DFT results

Task: estimate the DFT (r2SCAN) result for Ce3Ni13B2 (P6/mmm, #191).
Answer: formation energy -0.38 eV per atom

Q: What does DFT (r2SCAN) give for CaAu12Pb3Bi2 (Imm2, #44)?
A: The density is 14.75 g/cm³, the energy above competing phases is 26 meV/atom, the cohesive energy is 3.29 eV/atom and the states at Fermi level is 0.34 per eV per atom.

Q: What does r2SCAN+rVV10 give for LiMgZr2 (R-3, #148)?
A: The magnetic moment is 0.00 μB per atom.

Q: What does hybrid DFT (HSE06) give for Ta2O3F4 (P4/m, #83)?
A: The volume is 16.9 Å³ per atom.

Task: estimate the DFT (r2SCAN) result for CaEuSi4 (I-4m2, #119).
Answer: formation energy -0.49 eV per atom

Task: estimate the DFT (LDA) result for NaCl-type BaO.
Answer: bulk modulus 86 GPa
Measurements on it find a bulk modulus of 66.2 GPa (halite, 298 K, isothermal, K' fixed at 5.7).

Task: estimate the DFT-PBEsol result for SrPbLaF7 (Cm).
Answer: density 6.36 g/cm³

Q: What does DFT-PBE give for Cs3Fe3O4(SeO4)2 (C2, #5)?
A: The formation energy is -1.26 eV per atom.

Task: estimate the r2SCAN+rVV10 result for TlCdCl3 (Pnma, #62).
Answer: calculated least direct gap 3.71 eV

Q: What does DFT-PBE give for TlBr (P4/nmm, #129)?
A: The volume is 34.0 Å³ per atom.
In experiments on TlBr (Pm-3m), the volume is 31.52 Å³/atom (diffraction).

Q: What does PBE+D3(BJ) give for rhombohedral LaAlO3 (R-3c, #167) (under biaxial strain of -0.5% in the (0001) plane)?
A: The volume is 10.9 Å³ per atom.
Experiment gives unstrained LaAlO3 (R-3c) a volume of 10.85 Å³/atom (diffraction).

Q: What does optB88-vdW give for the (100) surface of rutile MoO2 (P42/mnm) (4.7 Å film) (remark: doubtful)?
A: The work function is 4.67 eV.
When MoO2 (P21/c) is measured, the work function is 5.9 eV (photoemission spectroscopy).

Task: estimate the BEEF-vdW result for PbInI3 (Cmcm).
Answer: calculated least direct gap 2.22 eV

Task: estimate the DFT (r2SCAN) result for Sr2YbNbO6 (P21/c).
Answer: volume 13.8 Å³ per atom
Measurements on Sr2YbNbO6 (P21/c) find a volume of 13.83 Å³/atom (295 K, diffraction).

Task: estimate the DFT (r2SCAN) result for WTi3Si3Ge (Pm, #6) (under biaxial strain of -1.2% in the (001) plane).
Answer: volume 14.8 Å³ per atom

Q: What does DFT-PBEsol give for PbHCl (P4/nmm)?
A: The bulk modulus is 48 GPa.